We ran PET-OMat, anharmonic (SCPH), at 300 K, on a structure that the potential relaxed and DFT didn't on Ba4BN3H2 (R-3m) (temperature: 300) and found that its MLIP-based SCPH volume V at room temperature is 24.23 Å³/atom and its MLP-based SCPH phonon entropy Sph at room temperature is 291 J/(mol K).
We ran PET-MAD, anharmonic (SCPH), at 300 K, on a structure that the potential relaxed and DFT didn't on AcCs2IO6 (Fm-3m) (temperature: 300) and found that its MLIP-based SCPH volume V at room temperature is 17.29 Å³/atom and its MLP-based SCPH phonon entropy Sph at room temperature is 252 J/(mol K).
We ran PET-OMAD, anharmonic (SCPH), at 300 K, on a structure that the potential relaxed and DFT didn't on spinel In2HgS4 (temperature: 300) and found that its MLIP-based SCPH volume V at room temperature is 23.18 Å³/atom and its MLP-based SCPH phonon entropy Sph at room temperature is 244.3 J/(mol K). In experiments on it, the volume is 22.57 Å³/atom (diffraction).
When LiAgBr2 (P-4m2) (temperature: 300) is calculated with PET-OMAD, anharmonic (SCPH), at 300 K (on a structure that the potential relaxed and DFT didn't), the MLIP-based SCPH volume V at room temperature is 27.01 Å³/atom and the MLP-based SCPH phonon entropy Sph at room temperature is 178.0 J/(mol K).
When LiSbTe2 (R-3m) (temperature: 300) is calculated with PET-OMAD, anharmonic (SCPH), at 300 K (on a structure that the potential relaxed and DFT didn't), the MLIP-based SCPH volume V at room temperature is 27.96 Å³/atom and the MLP-based SCPH phonon entropy Sph at room temperature is 176.0 J/(mol K).
We ran PET-OMat, anharmonic (SCPH), at 300 K (on a structure that the potential relaxed and DFT didn't) on Ti2ThH6 (R3) (temperature: 300) and found that its MLIP-based SCPH volume V at room temperature is 9.32 Å³/atom and its MLP-based SCPH phonon entropy Sph at room temperature is 113.4 J/(mol K).
We ran PET-MAD, anharmonic (SCPH), at 300 K, on a structure that the potential relaxed and DFT didn't on AlB2-type Al2Th (temperature: 300) and found that its MLIP-based SCPH volume V at room temperature is 23.11 Å³/atom and its MLP-based SCPH phonon entropy Sph at room temperature is 96.3 J/(mol K). When Al2Th (P6/mmm) is measured, the volume is 23.13 Å³/atom (diffraction).
When CaLiI3 (C2/m) (temperature: 300) is calculated with PET-OMAD, anharmonic (SCPH), at 300 K (on a structure that the potential relaxed and DFT didn't), the MLIP-based SCPH volume V at room temperature is 35.61 Å³/atom and the MLP-based SCPH phonon entropy Sph at room temperature is 235.5 J/(mol K).